DFT results

| Formula | Space group | Case | Theory | Remark | ΔEf [eV atom⁻¹] | observed |
|---|---|---|---|---|---|---|
| CaIn2P2 | #166 | - | PET-OMat-S+D3(BJ) (machine-learned potential) | - | -0.62 | - |
| Ba2NF | #160 | - | r2SCAN meta-GGA | - | -1.95 | - |
| ThS (thorium monosulfide) | #225 | - | r2SCAN meta-GGA | - | -2.04 | formation enthalpy = -399.6 kJ/mol (298 K) |
| CaInSn4 | #71 | - | WC | doubtful: it includes the strain energy of another functional's geometry | -0.28 | - |
| Pu2Rh3Ga | #166 | - | r2SCAN meta-GGA | - | -0.80 | - |
| WNi3Zn2 | P4/mmm | - | r2SCAN meta-GGA | - | -0.15 | - |
| Na2ThF6 | P321 | - | r2SCAN meta-GGA | - | -3.84 | - |
| C17H17BrClNO3 | #2 | - | r²SCAN+rVV10 | - | -0.19 | - |
| Rb2LaYO4 | P2/m | - | SevenNet-0 (machine-learned potential) | - | -2.67 | - |
| MoAlO4 | Cmmm | - | HSE06 hybrid DFT | doubtful: it includes the strain energy of another functional's geometry | -2.36 | - |
| Li4Ir2ZnGe | #115 | - | r2SCAN meta-GGA | - | -0.36 | - |
| NiRh12Ir3 | #123 | - | r2SCAN meta-GGA | - | 0.00 | - |
| In2GaAl5N8 | #8 | - | r²SCAN+D3(BJ)-ATM | doubtful: it includes the strain energy of another functional's geometry | -1.09 | - |
| WRuIrRh | #47 | - | AM05 | - | -0.24 | - |
| Ti32BN40 | #1 | without spin polarization | r2SCAN meta-GGA | - | -1.72 | - |
| Pd3V2S8 | #55 | - | r2SCAN meta-GGA | - | -0.67 | - |
| CsAmW2O8 | #15 | - | r2SCAN meta-GGA | - | -2.62 | - |
| Nb2Pt7 | #12 | - | GGA-PBEsol | doubtful: it relaxed to a cell whose proportions differ from the given one's by over 8% | -0.34 | - |
| Bi2O2Se (bismuth oxyselenide) | #139 | - | r²SCAN, corrected for spin-orbit coupling | - | -0.87 | formation enthalpy = -437.7 kJ/mol, or -0.9072 eV/atom (298 K, temperature dependence of measured decomposition pressure) |
| SnGeSb | #164 | - | r2SCAN meta-GGA | - | 0.15 | - |
| ScIrRhSi2 | I-4m2 | - | GGA-PBEsol | - | -1.05 | - |
| Ni2P | I4/mcm | - | DFT-LDA | - | -0.31 | Ni2P (P-62m): formation enthalpy = -44 kcal/mol (298 K) |
| Be2Zn3Se4Te | #160 | - | SevenNet-0 (machine-learned potential) | - | -0.65 | - |
| Cu3Te2S | #63 | - | HSE06 hybrid DFT | - | -0.18 | - |